DFT results

Calculations on InN$_3$Y$_2$ (P$\bar{3}$m1) (on the lattice of Sc2InN3) with r²SCAN0 yield a calculated electronic band gap of 3.1 eV.

Calculations on rhenium sulfide selenide (P$\bar{1}$) with r²SCAN+rVV10 yield a calculated electronic band gap of 1.1 eV. Measurements on ReSeS (alloy, P-1) find an optical gap of 1.39 eV (exciton peak in optical absorption).